First-principles data

Au-Zn-Ga compound AuZn12Ga6 in No. 148 by r²SCAN → interband contribution to ε2 at 3 eV 12, interband contribution to ε2 at 5 eV 2.9
CdAs2O6 in No. 162, T = 600 K by r²SCAN → median phonon group velocity (heat-carrying modes, κ_max direction) 2.5 km s⁻¹, median relaxation time of heat-carrying phonons along the highest-κ direction 3.1 ps
nickel germanide NiGe2 in No. 140 by GGA-PBEsol → ab-plane electron-phonon resistivity at 300 K 18.70 μΩ cm, c-axis electron-phonon resistivity at 300 K 23.38 μΩ cm, λ 0.560, electronic MFP λe (T = 300 K) 5.150 nm
Mg-Y-Au compound MgYAu2 in No. 194 by LDA → average DOS within approximately ±0.2 eV of the Fermi level 0.631 states/eV per atom
CeAc2N3 in Cmc21 by r²SCAN → net spin moment 0.00 Bohr magnetons per atom
ordered Ta0.8Nb0.2Mo in No. 123 by r²SCAN → interband contribution to ε2 at 3 eV 20, interband contribution to ε2 at 5 eV 19
Nb-Mo-Ru-Pt compound NbMoRuPt in No. 40 by r²SCAN → unit-cell parameter a 5.017 angstrom, b-axis length 7.054 angstrom, unit cell dimension c 7.035 angstrom, D_calc 12.94 g/cm^3, ⟨dNN⟩ 2.558 angstrom
Sc4SnC2Sb in No. 187 by r²SCAN → magnitude of the Sb quadrupole coupling constant 459 MHz, highest pure quadrupole resonance frequency of antimony 138 MHz
Ba3In2O6 in I4/mmm by HSE06 → mean atomic volume 17.3 Å³/atom; vs measured: volume = 17.29 Å³/atom (diffraction)
Ti-Al compound Ti7Al in No. 225 by r²SCAN → reflectivity at 450 nm 51 %, reflectivity at 550 nm 51 %, reflectivity at 633 nm 55 %, reflectivity at 650 nm 55 %
I41/amd Mo2N(101) on Fm-3m CaF2(111) by r2SCAN+rVV10 (remark: this method failed a lab check: work of separation) → W_sep 0.782 J/m²
Sc-Mg-Bi compound Sc6Mg5Bi in No. 65 by r²SCAN → mean Bader charge on scandium atoms 0.94 e, mean Bader charge on magnesium atoms -0.67 e, mean Bader charge on bismuth atoms -2.24 e